First-principles data

Experiment gives unstrained GeO2 (P42/mnm) an electronic permittivity of 4.1 (in the basal plane). Experiment gives unstrained GeO2 (amorphous) a refractive index of 1.607 (at 589 nm). We ran DFT (PBEsol) on α-cristobalite GeO2 (P41212) (-0.5% biaxial strain in the (100) plane) and found that its lowest optical phonon at the zone centre (negative if imaginary) is 70.06 cm⁻¹, its mean electronic relative permittivity is 3.001 and its long-wavelength refractive index (mean over directions) is 1.732.
When Fe substituting for Mn in Sr3Mn2O7 (I4/mmm) (1 in 8) is calculated with DFT (r2SCAN) (remark: not the ground state), the substitution energy is 1.64 eV.